DFT results

According to r²SCAN+rVV10, hexagonal PtBaAs (P-6m2) has a ρ of 8.79 g/cc, an energy above the convex hull of competing phases of 23 meV/atom, a cohesive energy of the solid of 4.93 eV/atom and a DOS at EF of 0.55 per eV per atom. At the PBEsol level, wurtzite ZnTe (P63mc) shows a lattice parameter along the a axis of 4.280 Å, a c-axis lattice parameter of 7.047 Å, a ρ of 5.732 g/cc, a mean distance to the closest neighbouring atom of 2.627 Å and a minimum pair distance r_min around Zn sites of 2.627 Å. When it is measured, a = 4.31, c = 7.09 Å (wurtzite, 298 K). When ZnTe (F-43m) is measured, the density is 5.51 g/cm³ (300 K). According to r2SCAN, Ti2MoSn (Fm-3m) has a ρ of 7.58 g/cc, a cohesive energy of the solid of 4.84 eV/atom and a DOS at EF of 0.31 per eV per atom. At the r²SCAN+rVV10 level, BiTeI (P42/mmc) shows an E_f of -0.34 eV/atom. When BiTeI (P3m1) is measured, the formation enthalpy is -82.58 kJ/mol (298 K, EMF data of Aliev and Babanly 2008). At the r2SCAN level, rhombohedral CdSrS2 (R-3m) shows a magnetic moment of 0.00 μB per atom. At the PBEsol level, a (010) slab of orthorhombic BiNaS2 (Fdd2) (film thickness 8.7 Å) shows a specific surface energy of 0.32 J/m^2. At the r2SCAN level, Nb5Pt3 (Pmn21) shows a ρ of 12.93 g/cc, an energy above the convex hull of competing phases of 69 meV/atom, a cohesive energy of the solid of 6.66 eV/atom and a DOS at EF of 0.93 per eV per atom. At the r2SCAN level, SrAlSn (P63/mmc) (remark: without LO-TO splitting) shows a highest Γ-point phonon frequency of 291 1/cm. At the r²SCAN+D4 level, CNCl3 (Cmc21) shows a ρ of 1.90 g/cc and an energy above the convex hull of competing phases of 260 meV/atom. At the PBEsol level, rock-salt YN (Fm-3m) shows a volume per atom of 14.3 Å³/atom. Experiment gives it a volume of 14.65 Å³/atom (diffraction). At the PBEsol level, rhombohedral ordered Mg0.5Zn0.5Se (R-3m) shows a min. optical phonon freq. at Γ (imag. as negative) of 54.93 1/cm. According to r²SCAN+rVV10, cubic SnRbI3 (P213) has a ρ of 3.92 g/cc and a cohesive energy of the solid of 2.69 eV/atom. At the r2SCAN level, tetragonal Os4Ta5Gd (P4/m) shows a magnetic moment of 0.00 μB per atom. According to PET-OMAD-S (machine-learned potential), B2 AlPt has a volume per atom of 14.3 Å³/atom. At the r2SCAN level, hexagonal PdEuAs (P63/mmc) shows a ρ of 8.33 g/cc, an energy above the convex hull of competing phases of -71 meV/atom, a cohesive energy of the solid of 4.21 eV/atom and a DOS at EF of 1.29 per eV per atom. According to PBE, KCrI3 (Pnma) has a largest atomic magnetic moment of 3.74 Bohr magnetons, a spontaneous magnetization of 0.26 T, an absolute spin polarisation at the Fermi level of 100 % and an energy change from FM to the most stable non-FM ordering of 33 meV per magnetic atom. At the r²SCAN+rVV10 level, cubic CuNaTe (F-43m) shows an E_f of -0.50 eV/atom. According to r2SCAN, calcite LuBO3 (R-3c) has a computed bandgap energy of 5.78 eV. At the r2SCAN level, monoclinic Cs2Sb4O7 (C2) shows an E_f of -1.47 eV/atom. According to r2SCAN, orthorhombic NiMo2B2 has a volume per atom of 10.2 Å³/atom. In the lab, NiMo2B2 (Immm) shows a volume of 10.23 Å³/atom (diffraction). At the LDA level, trigonal CaBGeH (P3m1) shows a volume per atom of 12.7 Å³/atom. According to r2SCAN, orthorhombic ordered Mg0.5Cd0.5O (Pna21) has a magnetic moment of 0.00 μB per atom. According to r²SCAN, of the electrons alone, at long wavelengths, LuPO4 (Cmcm) has an optical refractive index of 1.713 and a Δn of 0.036. Experiment gives LuPO4 (I41/amd) a refractive index of 1.855 (at 589 nm, along c). According to r2SCAN, monoclinic Ga4CoCuS8 (C2) has a magnetic moment of 0.15 μB per atom.